Calculated properties

[r²SCAN] tetragonal Zr4MoRu3 (P4/mmm, no. 123): E_hull = 42 meV/atom, E_coh = 6.43 eV per atom, DOS at EF = 0.53 per eV per atom, bare electronic specific heat coefficient γ = 9.92 mJ/(mol K²), mass per unit volume = 9.00 g/cm^3
[r²SCAN] hexagonal ZrIrGe (P-62m, no. 189): E_hull = 12 meV/atom, E_coh = 6.52 eV per atom, DOS at EF = 0.58 per eV per atom, bare electronic specific heat coefficient γ = 4.08 mJ/(mol K²), mass per unit volume = 11.82 g/cm^3, ΔHf (incl. SOC) = -0.949 eV per atom; vs measured: ZrIrGe (Pnma): Sommerfeld coefficient 8.25 mJ/(mol K²) (from the heat capacity, on a polycrystal)
[r2SCAN+U] orthorhombic SrCa7Co6Fe2O24 (Amm2, no. 38): E_hull = 94 meV/atom, DOS at EF = 0.10 per eV per atom, bare electronic specific heat coefficient γ = 9.2 mJ/(mol K²), mass per unit volume = 4.72 g/cm^3
[r2SCAN+U] cubic LaCu3Ni4O12 (Im-3, no. 204): E_hull = 25 meV/atom, DOS at EF = 0.18 per eV per atom, bare electronic specific heat coefficient γ = 8.4 mJ/(mol K²), mass per unit volume = 6.58 g/cm^3
[r²SCAN] tetragonal V5Cr4Ga (P4/mmm, no. 123): E_hull = 61 meV/atom, E_coh = 4.06 eV per atom, DOS at EF = 0.72 per eV per atom, bare electronic specific heat coefficient γ = 16.9 mJ/(mol K²), mass per unit volume = 6.78 g/cm^3
[r²SCAN] orthorhombic Ca2Au4Al5 (Fmmm, no. 69): E_hull = 79 meV/atom, E_coh = 3.84 eV per atom, DOS at EF = 0.27 per eV per atom, bare electronic specific heat coefficient γ = 6.9 mJ/(mol K²), mass per unit volume = 7.61 g/cm^3, ΔHf (incl. SOC) = -0.608 eV per atom
[r²SCAN] hexagonal Y3PdCu2Al3 (P-62m, no. 189): E_hull = 21 meV/atom, E_coh = 4.50 eV per atom, DOS at EF = 0.76 per eV per atom, bare electronic specific heat coefficient γ = 16.11 mJ/(mol K²), mass per unit volume = 5.52 g/cm^3
[r²SCAN] tetragonal ZrPt7Si2 (I4/mmm, no. 139): E_hull = 3 meV/atom, E_coh = 6.42 eV per atom, DOS at EF = 0.21 per eV per atom, bare electronic specific heat coefficient γ = 5.0 mJ/(mol K²), mass per unit volume = 15.94 g/cm^3, ΔHf (incl. SOC) = -0.897 eV per atom
[r2SCAN+rVV10] rhombohedral AsP (R-3m, no. 166): E_hull = 47 meV/atom, E_coh = 3.26 eV per atom, DOS at EF = 0.11 per eV per atom, bare electronic specific heat coefficient γ = 0.52 mJ/(mol K²), mass per unit volume = 4.31 g/cm^3
[r²SCAN] Ti2Mo2Rh (I4/mmm): E_hull = 0.0 meV/atom, E_coh = 5.71 eV per atom, DOS at EF = 0.39 per eV per atom, bare electronic specific heat coefficient γ = 4.60 mJ/(mol K²), mass per unit volume = 8.49 g/cm^3
[r²SCAN] tetragonal Sr2Zn5Sn3 (P4mm, no. 99): E_hull = 41 meV/atom, E_coh = 2.44 eV per atom, DOS at EF = 0.25 per eV per atom, bare electronic specific heat coefficient γ = 5.9 mJ/(mol K²), mass per unit volume = 6.13 g/cm^3, ΔHf (incl. SOC) = -0.368 eV per atom
[r²SCAN] filled skutterudite YRu4P12: E_hull = 50 meV/atom, E_coh = 4.83 eV per atom, DOS at EF = 0.24 per eV per atom, bare electronic specific heat coefficient γ = 9.7 mJ/(mol K²), mass per unit volume = 5.50 g/cm^3
[r²SCAN] TiAuGa (P63/mmc): E_hull = 9 meV/atom, E_coh = 4.13 eV per atom, DOS at EF = 0.55 per eV per atom, bare electronic specific heat coefficient γ = 3.90 mJ/(mol K²), mass per unit volume = 10.6 g/cm^3, ΔHf (incl. SOC) = -0.508 eV per atom
[r²SCAN] hexagonal LaNiP (P-6m2, no. 187): E_hull = 19 meV/atom, E_coh = 5.25 eV per atom, DOS at EF = 0.44 per eV per atom, bare electronic specific heat coefficient γ = 3.12 mJ/(mol K²), mass per unit volume = 6.60 g/cm^3
[r²SCAN] rhombohedral Cs2Cd3ScF12 (R-3m, no. 166): E_hull = 41 meV/atom, E_coh = 3.92 eV per atom, DOS at EF = 0.12 per eV per atom, bare electronic specific heat coefficient γ = 4.9 mJ/(mol K²), mass per unit volume = 4.23 g/cm^3
[r2SCAN+rVV10] cubic CuIn5Se8 (F-43m, no. 216): E_hull = 0.0 meV/atom, E_coh = 3.42 eV per atom, DOS at EF = 0.017 per eV per atom, bare electronic specific heat coefficient γ = 0.6 mJ/(mol K²), mass per unit volume = 5.99 g/cm^3
[r²SCAN] hexagonal SrPtSn (P-62m, no. 189): E_hull = 52 meV/atom, E_coh = 4.46 eV per atom, DOS at EF = 0.41 per eV per atom, bare electronic specific heat coefficient γ = 2.94 mJ/(mol K²), mass per unit volume = 9.21 g/cm^3, ΔHf (incl. SOC) = -0.852 eV per atom
[r²SCAN] TaIrB3 (Cmcm): E_hull = 91 meV/atom, E_coh = 7.21 eV per atom, DOS at EF = 0.24 per eV per atom, bare electronic specific heat coefficient γ = 2.75 mJ/(mol K²), mass per unit volume = 14.13 g/cm^3, ΔHf (incl. SOC) = -0.465 eV per atom
[r²SCAN] Ca2CuAu7 (P-4m2): E_hull = 79 meV/atom, E_coh = 3.64 eV per atom, DOS at EF = 0.42 per eV per atom, bare electronic specific heat coefficient γ = 10.0 mJ/(mol K²), mass per unit volume = 12.32 g/cm^3, ΔHf (incl. SOC) = -0.440 eV per atom
[r2SCAN+rVV10] monoclinic Ba12CuAu5 (C2/m, no. 12): E_hull = 34 meV/atom, E_coh = 3.18 eV per atom, DOS at EF = 0.90 per eV per atom, bare electronic specific heat coefficient γ = 38.3 mJ/(mol K²), mass per unit volume = 5.19 g/cm^3, ΔHf (incl. SOC) = -0.403 eV per atom
[r²SCAN] monoclinic Ti2Nb4In3C3 (C2/c, no. 15): E_hull = 2 meV/atom, E_coh = 6.06 eV per atom, DOS at EF = 0.34 per eV per atom, bare electronic specific heat coefficient γ = 9.7 mJ/(mol K²), mass per unit volume = 7.57 g/cm^3
[r²SCAN] orthorhombic Nb3VRu2 (Cmmm, no. 65): E_hull = 16 meV/atom, E_coh = 6.38 eV per atom, DOS at EF = 0.43 per eV per atom, bare electronic specific heat coefficient γ = 6.06 mJ/(mol K²), mass per unit volume = 9.41 g/cm^3
[r²SCAN] YAu2Ga3 (C2/m): E_hull = 40 meV/atom, E_coh = 3.79 eV per atom, DOS at EF = 0.35 per eV per atom, bare electronic specific heat coefficient γ = 4.92 mJ/(mol K²), mass per unit volume = 10 g/cm^3, ΔHf (incl. SOC) = -0.571 eV per atom
[r²SCAN] orthorhombic La2Ga3 (Cmce, no. 64): E_hull = 100 meV/atom, E_coh = 3.94 eV per atom, DOS at EF = 0.57 per eV per atom, bare electronic specific heat coefficient γ = 6.70 mJ/(mol K²), mass per unit volume = 6.60 g/cm^3